Calculated properties

r2SCAN+U gives Sr2CrSnO6 (space group C2/m, #12) an electron DOS mass mde of 1.8 m_0, a NC (300 K) of 5.8e+19 cm⁻³, a spacing of the two lowest conduction bands in the spin channel of the CBM of 1.71 eV, a ΔE from CBM to opposite-spin CBM of 1.60 eV, a hole effective mass mp* of 2.9 m_0 and a m*_DOS,h of 1.8 m_0.
r2SCAN with HSE06 band edges gives an oxygen self-interstitial in Li3SbO4 (space group P2/c, #13) (in the growth that favours it most) (remark: further charges may be stable) an E_f(q = 0, EF = E_VBM) of 3.29 eV, an E_f(q = -1, EF = E_VBM) of 7.45 eV and an E_f(q = -2, EF = E_VBM) of 11.52 eV.
r2SCAN+rVV10 gives Hg2SnS2Br2 (space group P2_1/c, #14) a ΔEf of -0.5 eV/atom.
r²SCAN predicts that Mg2RhZn3 (space group R-3m, #166) has an average QTAIM atomic volume of Mg of 6.4 Å³, an average QTAIM atomic volume of Rh of 27.2 Å³ and an average QTAIM atomic volume of Zn of 17.9 Å³.
r2SCAN with HSE06 band edges predicts that Al on Si's site in ZrSi2O6 (space group C2/c) (remark: further charges may be stable) has a (1-/0) level relative to the valence band maximum of 1.90 eV and a (1-/0) level's depth below the conduction band minimum of 4.89 eV.
r²SCAN gives Ba2Mg2GeSi (space group P-6m2, #187) a Vzz(Ba) of -2.83 ×10²¹ V/m², an EFG asymmetry parameter η at the Ba site of 0.00, a magnitude of the Ba quadrupole coupling constant of 16.1 MHz, a frequency of the uppermost Ba NQR line of 8.06 MHz, a Vzz(Ge) of 0.62 ×10²¹ V/m² and an EFG asymmetry parameter η at the Ge site of 0.00.
r2SCAN+rVV10 gives IrTe6Br3 (space group R-3c) (at 300 K) a phononic part of the thermal conductivity of 1.1 W m⁻¹ K⁻¹, an isotopically pure κph of 1.1 W m⁻¹ K⁻¹, a κph with boundary scattering for 100 nm grains of 0.88 W m⁻¹ K⁻¹, a phonon thermal diffusivity Dph of 0.81 mm²/s, an isochoric volumetric heat capacity of 1.30 MJ/(m³ K) and an anharmonic linewidth/frequency (heat-capacity-weighted, %) of 2.0.
r²SCAN gives ZnCrN2 (space group Pna21) a worst-axis ρ0λ of 300 ×10⁻¹⁶ Ω m² and a charge-current spin polarization Pj of 100 %.
r²SCAN gives LaAgO3 (space group Pbcm, #57) (at 600 K) a phononic part of the thermal conductivity for heat flow along the crystallographic a axis of 3.2 W m⁻¹ K⁻¹, a b-axis lattice thermal conductivity of 3.0 W m⁻¹ K⁻¹ and a lattice thermal conductivity κl in the c direction of 4.9 W m⁻¹ K⁻¹.
r²SCAN predicts that Ba2BiV2O7(PO4) (space group P2_1/c, #14) has an energy above the hull (EAH) of 7 meV per atom, an E_coh of 5.67 eV/atom, a density ρ of 5.22 g/cm³ and a ΔHf (incl. SOC) of -2.679 eV/atom.
r²SCAN gives Sr4HfPbO8 (space group P2/m) a cell volume per atom of 15 Å^3/atom.
Measurements on NaBi3V2O10 (P1) find a volume of 14.93 Å³/atom (diffraction). r²SCAN predicts that NaBi3V2O10 (space group P1, #1) has a cell volume per atom of 15 Å^3/atom.
r²SCAN predicts that LaMgZn2 (space group P6_3/mmc, #194) has a n(La 5d) per atom summed over filled states of 3.3, an occupied La 5d band center relative to the Fermi level of -1.90 eV, a n(La 4f) per atom summed over filled states of 0.2, an occupied La 4f band center relative to the Fermi level of -1.18 eV, a n(Zn 3d) per atom summed over filled states of 9.9 and an occupied Zn 3d band center relative to the Fermi level of -7.42 eV.
DFT-LDA predicts that AlInBi4Se8 (space group P2/m, #10) (+2% uniaxial strain along [100]) has a calculated band gap Eg of 0.0 eV.
r2SCAN and r2SCAN+rVV10 gives AlPSe2S2 (space group P222, #16) an electronic part of the relative permittivity (εel) of 4.28, an ionic dielectric constant of 1.13, a refraction index of 2.07, a birefringence δ of 0.127, a normal-incidence reflectivity from ε∞ of 0.121 and an electronic polarizability volume of 20.2 Å³ per formula unit.
r²SCAN gives PuAgSn (space group P6_3/mmc, #194) a total magnetic moment per atom of 1.9 μB/atom.
r2SCAN with HSE06 band edges predicts that Cu on Ga's site in chalcopyrite CuGaS2 (space group I-42d) (in the growth that favours it most) has an E_f(q = -2, EF = E_VBM) of 2.43 eV.
r2SCAN with HSE06 band edges predicts that interstitial hydrogen in GeAt4O12 (space group P-1, #2) (in equilibrium with the phases into which the crystal would decompose) has an E_f(q = +1, EF = E_VBM) of -1.55 eV, an E_f(q = 0, EF = E_VBM) of 0.65 eV and an E_f(q = -1, EF = E_VBM) of 3.12 eV.
r²SCAN gives Cu12Au3Ga (space group P4/mmm) a CIELAB lightness L* of 85, a color coordinate a* of 2, a b* of 11 and a chroma in the CIE L*a*b* colour space of 11.
DD-RSH-CAM predicts that an arsenic antisite on the zinc site in chalcopyrite ZnSiAs2 (space group I-42d, #122) has a (1+/2+) level relative to the valence band maximum of 0.26 eV, a (1+/2+) level's depth below the conduction band minimum of 1.50 eV, a (0/1+) level relative to the valence band maximum of 1.22 eV, a (0/1+) level's depth below the conduction band minimum of 0.55 eV, a (1-/0) level relative to the valence band maximum of 1.35 eV and a (1-/0) level's depth below the conduction band minimum of 0.42 eV.
HSE predicts that HoCu3Fe4O12 (space group Im-3) (remark: 4f moments left out) has a largest absolute integrated magnetization in any Fe atomic sphere of 3.97 μ_B.
r²SCAN predicts that Ca2PdIn8 (space group P4/mmm, #123) has an unscreened Drude plasma frequency ħω_p of 5.47 eV, a smallest eigenvalue of the unscreened plasma frequency tensor of 4.74 eV, a lowest plasmon excitation energy of 11.51 eV, a LSPR quality factor −ε′/ε″ (λ = 633 nm) of 1.1, an absorptance averaged over the solar spectrum in the opaque limit of 23 % and a visible transmittance T_vis at a film thickness of 10 nm of 20 %.
r2SCAN+rVV10 gives Pb3SnTe4 (space group P4/mmm, #123) a C11 of 81.5 GPa, a C12 of 49.4 GPa, a C13 of 4.1 GPa, a C33 of 127 GPa, a C44 of 15.9 GPa and a C66 of 61.6 GPa.
HSE06 + SOC gives In0.3125Ga0.6875As/InP on In0.25Ga0.75As(001) a conduction-band offset (InP minus In0.3125Ga0.6875As) of 0.203 eV, a valence-band offset (In0.3125Ga0.6875As minus InP) of 0.400 eV, a calculated energy gap of In0.3125Ga0.6875As of 0.809 eV and a calculated energy gap of InP of 1.41 eV.
r2SCAN+rVV10 predicts that RbHoSe2 (space group R-3m, #166) (remark: 4f levels left out) has a calculated band gap Eg of 2.2 eV.
r²SCAN predicts that hexagonal Pd2Ge (space group P-62m, #189) has a vibrational contribution to the free energy at 50 K of 25 meV per atom, a vibrational contribution to the free energy at 100 K of 20 meV per atom, a vibrational contribution to the free energy at 200 K of -3 meV per atom, a vibrational contribution to the free energy at 298 K of -38 meV per atom, a vibrational contribution to the free energy at 600 K of -188 meV per atom and a vibrational contribution to the free energy at 1000 K of -446 meV per atom.
r2SCAN+rVV10 gives Ba2GaZrTe5 (space group Cmc2_1, #36) a shear modulus G of 17.0 GPa, a Young's modulus E of 43.7 GPa, a ν of 0.28, a density ρ of 5.79 g/cm³, a hydrostatic bulk modulus of 33.1 GPa and a universal anisotropy index (5G_V/GR + KV/KR − 6) of 0.96.
TASK predicts that K6PbGeSe6 (space group Cm) (remark: doubtful) has a mh* (harmonic average over directions) of 0.863 m_0.
GGA-PBEsol predicts that In3GaN4 (space group P-43m, #215) has a frequency of the lowest Γ-point optical mode (negative values denote imaginary frequencies) of 117.2 cm⁻¹.
r²SCAN predicts that TiV2C (space group Cmcm, #63) has a minimum over directions of the phonon-limited resistivity ρ at 300 K (r2SCAN, with SOC correction if any) of 39.11 μΩ·cm.
r2SCAN+rVV10 predicts that melt-quenched amorphous Ge0.3Nb0.26Ta0.24Hf0.2O2.25 (remark: a learned potential made the glass) has a harmonic cV at 500 K of 0.440 kJ/(kg K) and a harmonic cV at 600 K of 0.457 kJ/(kg K).
r²SCAN predicts that Y5AgTe4 (space group I4/m, #87) has a shear modulus G of 33 GPa and a Young's modulus E of 83 GPa.